Simulation summary

Task: estimate the PBEsol result for CaRh2P2 [I4/mmm].
Answer: DOS within ~0.2 eV of E_F 0.568 states/eV per atom, modulus of rigidity (Hill average) 79.98 GPa, E_VRH 203.9 GPa, C11 240.6 GPa, C12 93.74 GPa and C13 108.2 GPa

Q: What does PBE give for Ge2Si [C2/m]?
A: The minimum pair distance r_min (H atoms omitted) is 2.367 Å.

Q: What does r2SCAN give for KCu2AuF8 [C2/m] (bands: r2scan)?
A: The bandwidth of the frontier d states is 1.43 eV, the t_max (frontier d bands) is 0.193 eV, the electronic dimensionality from the connectivity of the dominant hopping integrals is 2 and the energy spread of the frontier d-orbital levels is 0.00 eV.

Q: What does r²SCANh give for NaLi2MgAlS4 [P21]?
A: The calculated smallest valence-to-conduction band separation at the same k-point is 5.04 eV, the density is 1.90 g/cm³ and the decomposition energy ΔE_d (compound minus competing phases) is 23 meV per atom.

Task: estimate the r2SCAN result for CaCO3 [Ama2].
Answer: V/N 12.2 Å³/atom
Experiment gives it a volume of 12.22 Å³/atom (diffraction).

Q: What does PET-OMAD-S (machine-learned potential) give for hexagonal K3Sb?
A: The C44 is 4.50 GPa, the Voigt-Reuss-Hill Poisson ratio ν_VRH is 0.277, the longitudinal wave velocity of the polycrystalline aggregate is 2.966 km/s, the v_t (polycrystal) is 1.647 km/s and the elastic Debye temperature θ_D is 157.5 K.

Task: estimate the r²SCAN+rVV10 result for Ti2B2N [R-3m].
Answer: net spin moment 0.00 Bohr magnetons per atom

Q: What does PBEsol give for MoRu2Al [Fm-3m]?
A: The lowest zone-centre optic mode frequency (negative when imaginary) is 149.1 cm⁻¹.